* tetragonal Ca2Cu3InGe4 (P-4m2): r²SCAN C11 122 GPa, C12 52.2 GPa, C13 53.9 GPa, C33 152 GPa, C44 37.4 GPa, C66 37.0 GPa
* trigonal Y4ZrSi3 (P-31m): r²SCAN mass density 4.70 g/cm3, energy relative to competing phases 38 meV per atom, cohesive energy E_c 5.29 eV atom⁻¹, electronic DOS g(E_F) 0.52 per eV per atom
* BeAl3As3S (Pmn21), (120) surface: r²SCAN surface formation energy 0.58 J/m²
* rhombohedral Na3Sc3ZrTe8 (R-3m): r²SCAN+rVV10 mean Bader effective charge Q_B of Na 0.85 e, mean Bader effective charge Q_B of Sc 1.71 e, mean Bader effective charge Q_B of Zr 1.86 e, mean Bader effective charge Q_B of Te -1.19 e
* monoclinic Sc3Cu4Ga2 (C2/m): r²SCAN density of states at the Fermi level 0.47 per eV per atom
* triclinic CdZn3Mn4S8 (P1): r²SCAN heat of formation -1.02 eV atom⁻¹
* monoclinic Sn2O(C4O4)·H2O (C2/m): r²SCAN+rVV10 CBM effective mass 3.90 m0
* tetragonal In2AsP (P-4m2), conduction-band electrons: r²SCAN + spin-orbit coupling (remark: The undoped crystal's own electrons and holes change the coefficient by 10 μV/K or more up to 10¹⁸ per cm³ at 900 K, and the second set's often at heavier doping and lower temperature too. Those values hang on the gap, and on giving electrons and holes the same relaxation time. r2SCAN usually makes a gap too narrow. HSE06 gives these bands a gap of 0.81 eV) Seebeck coefficient at 900 K and a carrier concentration of 1e+18 cm⁻³ -239 μV/K, Seebeck coefficient at 900 K and a carrier concentration of 1e+19 cm⁻³ -119 μV/K
* tetragonal Mg3Pt2Hg (P4/mmm): r²SCAN volume 17.1 Å³/atom
* NpBr2F (R3m): r²SCAN+rVV10 shifted to the HSE06 gap long-wavelength refractive index 1.91, electronic part of the relative permittivity (ε_el) 3.66, real refractive index (589 nm) 1.96, birefringence Δn at long wavelengths 0.015, birefringence (λ = 589 nm) 0.021, Abbe value 25
* KLi6IrO6 (R-3m): r²SCAN computed direct gap E_g^dir 0.40 eV, computed band-gap energy (incl. SOC) 0.35 eV
* monoclinic Mg4NiO5 (C2/m): GW (G0W0 from r²SCAN) computed direct gap E_g^dir 5.82 eV, computed band-gap energy (incl. SOC) 5.76 eV, magnitude of the valence-band-edge exchange splitting 0.18 eV, CBM splitting between the two spin channels 0.00 eV, QP weight at the VBM 0.70, quasiparticle renormalization factor Z at the CBM 0.70
* Ce2(SeO3)3 (Pnma): HSE computed direct gap E_g^dir 3.89 eV
* Sr3BeN2O (P4/mmm): r²SCANh computed bandgap energy 2.11 eV
* LiTlZrSe3 (P21/m): r²SCAN+rVV10 CBM effective mass 1.10 m0
* monoclinic Sr3TiMo2O9 (C2): r²SCAN+U and PBEsol+U centre of the most intense infrared absorption band 581 cm⁻¹, intensity of the strongest IR band 3712 km/mol, total infrared absorption intensity 25428 km/mol, highest polar LO phonon frequency 808 cm⁻¹
* hexagonal Hf3Ti3CoTe2 (P-62m): r²SCAN ρλ product along the least favorable axis 80.1 ×10⁻¹⁶ Ω m²
* trigonal Na2PtF6 (sodium hexafluoroplatinate) (P321), conduction-band electrons: HSE06 + spin-orbit coupling (remark: The electrons are so heavy that they may hop rather than move in bands, which the calculation assumes) Seebeck coefficient at 900 K and a carrier concentration of 1e+18 cm⁻³ -882 μV/K, Seebeck coefficient at 900 K and a carrier concentration of 1e+19 cm⁻³ -684 μV/K, Seebeck coefficient at 900 K and a carrier concentration of 1e+20 cm⁻³ -485 μV/K, Seebeck coefficient at 900 K and a carrier concentration of 1e+21 cm⁻³ -284 μV/K
* Hf2Ti2O (P-3m1), on the lattice of Hf2Zr2O: HSE computed bandgap energy 0.00 eV
* trigonal LaYNi2Ge2 (P-3m1): r²SCAN Ge quadrupolar coupling constant C_Q (absolute value) 16.5 MHz, highest ν_NQR(Ge) 2.74 MHz
* monoclinic CaInF5 (C2/c): r²SCAN square root of the a-axis mean-square displacement of F at 298 K 0.158 angstrom, b-axis RMS displacement of F at 298 K 0.152 angstrom, u_rms of F along c at 298 K 0.170 angstrom
* orthorhombic Y5Ge2Sb2 (Cmce): r²SCAN+rVV10 heat of formation -1.17 eV atom⁻¹
* Rb2CaCl2I2 (I4/mmm), -1% biaxial strain in the (001) plane: r²SCAN out-of-plane strain normal to (001) 0.416 %
* tetragonal TaNbCo4Al6 (I4/mmm): MACE-MPA-0 (machine-learned potential) shear modulus (VRH average) 95.73 GPa, E_VRH 245.5 GPa, highest zone-center phonon frequency of the computed cell 367.0 cm⁻¹, ΔE_mix vs. P4/mmm NbCo2Al3 and P4/mmm TaCo2Al3 0.141 meV per atom, Voigt-Reuss-Hill Poisson ratio ν_VRH 0.282, longitudinal sound velocity v_l (polycrystalline) 6.693 km s⁻¹
* triclinic Sc15RuW16N48 (P1): r²SCAN mass density 7.89 g/cm3, cohesive energy E_c 6.33 eV atom⁻¹
* rhombohedral CaBi2PdO6 (R3), holes in the valence band: HSE06 + spin-orbit coupling Seebeck coefficient at 300 K and a carrier concentration of 1e+18 cm⁻³ 614 μV/K, Seebeck coefficient at 300 K and a carrier concentration of 1e+19 cm⁻³ 416 μV/K, Seebeck coefficient at 300 K and a carrier concentration of 1e+20 cm⁻³ 227 μV/K, Seebeck coefficient at 300 K and a carrier concentration of 1e+21 cm⁻³ 92 μV/K
* rhombohedral MgCdTeSe (R3m), V(Cd) center: HSE (remark: further charges may be stable) charge-state transition level (+2/-1) referenced to the VBM 0.23 eV, charge-state transition level (+2/-1) under the CBM 1.60 eV, charge-state transition level (-1/-2) referenced to the VBM 0.87 eV, charge-state transition level (-1/-2) under the CBM 0.96 eV
* orthorhombic ZnSnS2 (Pmc21): HSE (remark: doubtful) computed bandgap energy 0.48 eV
* tetragonal CsRbPtCl4Br2 (I-4m2): r²SCAN compression modulus 13 GPa
* orthorhombic WMoRuPt (Ama2): GGA-PBEsol heat of formation -0.02 eV atom⁻¹
* orthorhombic perovskite magnesium titanate (Pnma): r²SCAN modulus of rigidity (G) 117 GPa, Young's modulus E 295 GPa, ν 0.26, mass density 4.06 g/cm3, bulk modulus under hydrostatic loading 200 GPa, universal anisotropy factor A_U 0.07 [expt.: MgTiO3 (R-3): density = 3.85 g/cm³, bulk modulus = 161 GPa (single crystal, high-pressure single-crystal X-ray diffraction)]
* orthorhombic Bi3ScO7 (C2221): HSE06 + spin-orbit coupling σ/τ (undoped, 300 K) 0.26 ×10¹⁸ per Ω m s, σ/τ (undoped, 600 K) 2.2 ×10¹⁸ per Ω m s, σ/τ (undoped, 900 K) 5.6 ×10¹⁸ per Ω m s